Nickel (Ni)'s first ionization energy is 7.64 eV. The first ionization energy of polonium (Po) is 8.42 eV.